{"compound": "NaNbF6", "space_group": "No. 225", "method": "N12", "E_form [eV/atom]": -3.21}
{"compound": "Zr2ZnSi", "space_group": "P4/mmm", "method": "GGA-PBEsol", "E_form [eV/atom]": -0.44}
{"compound": "Ca3Al2P4", "space_group": "C2/c", "method": "PBEsol+D3(BJ)", "remark": "doubtful: it includes the strain energy of another functional's geometry", "E_form [eV/atom]": -1.02}
{"compound": "CsHo2Te3", "space_group": "No. 187", "method": "r²SCAN", "E_form [eV/atom]": -1.59}
{"compound": "SrCu2O2", "space_group": "I41/amd", "method": "r²SCAN", "E_form [eV/atom]": -1.52}
{"compound": "doubly ordered perovskite NaHoNiWO6", "method": "r2SCAN+U", "E_form [eV/atom]": -2.55}
{"compound": "Ba3Sn", "space_group": "No. 176", "method": "r²SCAN", "E_form [eV/atom]": -0.52}
{"compound": "Sn6SiGe5", "space_group": "No. 8", "method": "MACE-MPA-0 (machine-learned potential)", "E_form [eV/atom]": 0.06}
{"compound": "ZrNb2MoS8", "space_group": "Imm2", "method": "rev-vdW-DF2", "E_form [eV/atom]": -1.19}
{"compound": "HfZr3C2", "space_group": "No. 164", "method": "r²SCAN", "E_form [eV/atom]": -0.70}
{"compound": "post-aragonite CaCO3", "space_group": "Pmmn", "method": "GGA-PBEsol", "E_form [eV/atom]": -2.22, "observed": "CaCO3 (calcite, R-3c): formation enthalpy = -1206.9 kJ/mol (298 K)"}
{"compound": "Ca3Y3P3Te2S", "space_group": "No. 8", "method": "r²SCAN", "E_form [eV/atom]": -1.87}
{"compound": "Sr7CaN3", "space_group": "No. 156", "method": "r2SCAN+rVV10", "E_form [eV/atom]": -0.58}
{"compound": "TaCl5", "space_group": "No. 12", "method": "revPBE+D3", "E_form [eV/atom]": -1.45, "observed": "formation enthalpy = -860.4 kJ/mol (298 K)"}
{"compound": "K2GeF8", "space_group": "No. 12", "method": "r²SCAN", "E_form [eV/atom]": -2.44}
{"compound": "Cu2Au3", "space_group": "I4/mmm", "method": "r²SCAN", "E_form [eV/atom]": -0.05}
{"compound": "BaSc2Si2O8", "space_group": "R-3", "method": "r²SCAN", "E_form [eV/atom]": -3.35}
{"compound": "PrAgAs2", "space_group": "No. 62", "method": "r2SCAN+rVV10", "E_form [eV/atom]": -0.92}
{"compound": "TiTa2WS8", "space_group": "P2/m", "method": "r2SCAN+D3(BJ)-ATM", "E_form [eV/atom]": -1.20}
{"compound": "Ga2SiS5", "space_group": "No. 3", "method": "r2SCAN+rVV10", "E_form [eV/atom]": -0.78}
{"compound": "Zr3SiC2", "space_group": "No. 194", "method": "r²SCAN", "E_form [eV/atom]": -0.92}
{"compound": "CdZn4SSe4", "space_group": "R3m", "method": "vdW-DF3-opt1", "E_form [eV/atom]": -0.66}
{"compound": "Sc2GaTe", "space_group": "No. 63", "method": "HSE", "E_form [eV/atom]": -1.00}
{"compound": "potassium blue bronze (K3Mo10O30)", "method": "BEEF-vdW", "E_form [eV/atom]": -2.02}
{"compound": "LaIrCu", "space_group": "No. 74", "method": "r2SCAN+rVV10", "E_form [eV/atom]": -0.49}
{"compound": "dehydrated dioptase (CuSiO3)", "method": "r²SCAN", "E_form [eV/atom]": -2.07}
{"compound": "Heusler Co2TiSi", "method": "HSE", "E_form [eV/atom]": -0.69, "observed": "formation enthalpy = -245.6 kJ/mol, or -0.6364 eV/atom (powder, 298 K, high-temperature direct synthesis calorimetry)"}
{"compound": "Mg3Pb5S8", "space_group": "R3m", "method": "GGA-PBEsol", "E_form [eV/atom]": -0.69}
{"compound": "Rb3LiCd2H8", "space_group": "P-3m1", "method": "r²SCAN", "E_form [eV/atom]": -0.22}
{"compound": "Gd2HgPtAl8Ge4", "space_group": "No. 12", "method": "r²SCAN", "E_form [eV/atom]": -0.51}
{"compound": "TiZrS3Se", "space_group": "No. 8", "method": "optPBE-vdW", "E_form [eV/atom]": -1.51}
{"compound": "CsBeBr3", "space_group": "No. 12", "method": "optPBE-vdW", "E_form [eV/atom]": -1.69}